Computed values

Crystal  Space group  System  observed  Method  Remark  Result
Sc2In4O9  P-3c1  missing O atom (VO), site 12g at 0.04 0.36 0.92  -  r2SCAN with HSE06 band edges  further charges may be stable  ZPL (h⁺ capture at q = +1) 2.64 eV; reorganization energy for hole capture by the q = +1 defect 0.98 eV; mean phonon energy ħω for hole capture at q = +1 47 meV; Huang–Rhys factor S (lower bound, hole capture, q = +1) 20.8; classical NMP hole-capture barrier (initial charge state +1) 0.70 eV; emission maximum assuming radiative hole capture by a center of charge +1 1.66 eV
RuIr6Ni  P4/mmm  -  -  SevenNet-0 (machine-learned potential)  -  VRH shear modulus G 70.06 GPa; Hill Young's modulus E_H 196.2 GPa; C11 390.7 GPa; C12 295.4 GPa; C13 296.7 GPa; C33 382.5 GPa
Ba2Rh2Ga3  P21/c  -  -  r2SCAN  -  plasma frequency 2.21 eV; √⟨v_F²⟩ 2.78 ×10⁵ m/s; λ × ρ_0 30.1 ×10⁻¹⁶ Ω m²; lowest free-carrier plasma energy 2.09 eV; plasma frequency along the direction where it is highest 2.36 eV; figure of merit ρλ along the optimal transport axis 24.3 ×10⁻¹⁶ Ω m²
YPd2GeSi  I4mm  -  -  r2SCAN  -  D(E_F) 0.44 per eV per atom
CaNiP2O7  P-1  -  -  r2SCAN+U  -  shortest P–O bond length 1.50 Å; shortest Ni–O bond length 2.03 Å; shortest Ca–O bond length 2.31 Å
CdHg2SeTe2  Imm2  neutral Te vacancy (next to 2 Cd and 2 Hg), 30-atom cell, from the pure elements  -  AM05  doubtful: it includes the strain energy of another functional's geometry  E_form 1.93 eV
Ir2Si  Pnma  (001) slab, terminated by Ir over Si  -  r2SCAN  -  half the trace of the surface stress tensor (tensile positive) 3.5 N/m
Ta3TeI3Br4  P3m1  -  -  r2SCAN+rVV10  -  VB1–VB2 splitting 0.00 eV
Zr2FePdSb2  I-42d  -  -  r2SCAN  -  electron Fröhlich parameter α_e 0.410; electron polaron stabilization energy 13 meV; electron effective mass including polaronic renormalisation 1.0 m_e
Ba2GeBi2  C2/m  -  -  HSE06  -  calculated bandgap energy 0.00 eV
RbAlF4  P4/mmm  -  -  r2SCAN  -  ω_LO,max 773 cm^-1
BaMnRhO6  P312  -  -  r2SCAN  -  electric field gradient (EFG) V_zz at barium nuclei -11.7 ×10²¹ V/m²; η_Q(Ba) 0.00; unsigned quadrupole coupling constant (QCC) of Ba 67.0 MHz; highest pure quadrupole resonance frequency of barium 33.5 MHz; electric field gradient (EFG) V_zz at manganese nuclei 1.08 ×10²¹ V/m²; η_Q(Mn) 0.00
spinel CuCo2Se4  -  -  -  r2SCAN  -  volume per atom 17.6 Å^3/atom
Sr5Zr3F22  P21212  (001) surface, ending in Sr over Sr and 2 F  -  r2SCAN  -  half the trace of the surface stress tensor (tensile positive) 0.0 N/m
KMo2O2Cl6  C2/m  -  -  r2SCAN+U+rVV10  -  electron occupation of the 3p subshell per chlorine atom 5.4; centroid of the occupied Cl 3p PDOS (E_F = 0) -2.83 eV
orthorhombic bismuth triselenide  -  substitutional Nd impurity at the Bi site (NdBi), site 4c at 0.01 0.25 0.17  -  r2SCAN+rVV10 with HSE06 band edges  -  ZPL (h⁺ capture at q = +1) 0.90 eV; reorganization energy for hole capture by the q = +1 defect 0.72 eV; mean phonon energy ħω for hole capture at q = +1 3 meV; Huang–Rhys factor S (lower bound, hole capture, q = +1) 241.4; classical NMP hole-capture barrier (initial charge state +1) 0.01 eV
MgBe3S2Te2  R3m  -  -  OFR2  -  volume per atom 20.4 Å^3/atom
Ba3BiZr2O9  P-3m1  -  -  r2SCAN  -  magnetization 0.050 T; P(E_F) 10 %
C13H12N4O3S  P21/m  -  -  r2SCAN+rVV10  -  distance to the convex hull 214 meV atom⁻¹; E_coh 5.02 eV/atom; density ρ 1.57 g/cm^3
Mg3Nb6O11  P-3m1  holes  -  r2SCAN with spin–orbit coupling  The undoped crystal's own electrons and holes change the coefficient by 10 μV/K or more up to 10¹⁹ per cm³ at 600 K and up to 10²⁰ at 900 K, and the second set's often at heavier doping and lower temperature too. Those values, of which some even have their sign reversed, hang on the gap, and on giving electrons and holes the same relaxation time. r2SCAN usually makes a gap too narrow. HSE06 gives these bands a gap of 1.20 eV  thermoelectric power at 900 K and a carrier density of 1e+18 cm⁻³ -43 μV/K; thermoelectric power at 900 K and a carrier density of 1e+19 cm⁻³ 6 μV/K; thermoelectric power at 900 K and a carrier density of 1e+20 cm⁻³ 280 μV/K; thermoelectric power at 900 K and a carrier density of 1e+21 cm⁻³ 204 μV/K
Mg2(SeO3)F2  Pnma  -  -  r2SCAN  -  formation energy -2.58 eV/atom
YPt2Zn3  P6/mmm  -  -  r2SCAN  -  D(E_F) 0.44 per eV per atom
Pb2Cu(AsO4)2  C2/m  -  -  r2SCAN+U  -  electric field gradient (EFG) V_zz at lead nuclei -11.6 ×10²¹ V/m²; η_Q(Pb) 0.87; electric field gradient (EFG) V_zz at copper nuclei -7.94 ×10²¹ V/m²; η_Q(Cu) 0.09; unsigned quadrupole coupling constant (QCC) of Cu 42.2 MHz; highest pure quadrupole resonance frequency of copper 21.1 MHz
NbSn2  I4/mcm  -  NbSn2 (Fddd): volume = 22.12 Å³/atom (diffraction)  r2SCAN  -  volume per atom 22.5 Å^3/atom